DFT results

## ordered W0.25Mo0.75S2 in #187, under +2.25% shear between [1-100] and [0001]
HSE06+D3(BJ) results
calculated band-gap energy: 1.21 eV

## PdSeS in #19
TASK results
calculated band-gap energy: 0.29 eV
measured: PdSeS (alloy, Pbca): band gap = 0.65 eV

## Li2SiS3 in #9
HSE06 results
calculated band-gap energy: 4.27 eV

## rock-salt yttrium mononitride, -0.5% biaxial strain parallel to (111)
LDA results
calculated band-gap energy: 0.00 eV
measured: unstrained YN (Fm-3m): band gap = 1.5 eV

## IrI2Br2 in #2
r²SCAN+rVV10 results
calculated band-gap energy: 0.97 eV

## ordered W0.5Mo0.5 in #35, +3% biaxial (001) strain at constant perpendicular cell length
GGA-PBEsol results
calculated band-gap energy: 0.00 eV

## RbCrTe2 in P-3m1
HSE06 results
calculated band-gap energy: 0.93 eV

## Ti2NiCaO6 in #15
r²SCAN+U results
calculated band-gap energy: 3.27 eV

## Zn2KRb3F9 in #164
HSE06 results
calculated band-gap energy: 0.00 eV

## post-perovskite MgGeO3 in Cmcm, +1% biaxial strain in the (001) plane, other dimensions held
HSE06 results
calculated band-gap energy: 4.48 eV
measured: unstrained MgGeO3 (Pbca): optical gap = 5.68 eV (polycrystal, 295 K, diffuse reflectance)

## La2SeF4 in R-3m
DD-RSH-CAM with spin-orbit coupling results
calculated band-gap energy: 5.11 eV

## Ga3RhLa in #107
HSE06 results
calculated band-gap energy: 0.00 eV

## ZrCa2O4 in #139
evGW0@r²SCAN results
calculated band-gap energy: 5.25 eV

## BaRbSb in #194
r²SCAN+rVV10 results
calculated band-gap energy: 0.70 eV

## magnesium iron hexahydride in #225, under +4.5% shear between [110] and [001]
GW (G₀W₀@PBE) results
calculated band-gap energy: 2.95 eV

## PdIr2Si2(100) in #127, 10.5 Å thick film
HSE06 results
calculated band-gap energy: 0.00 eV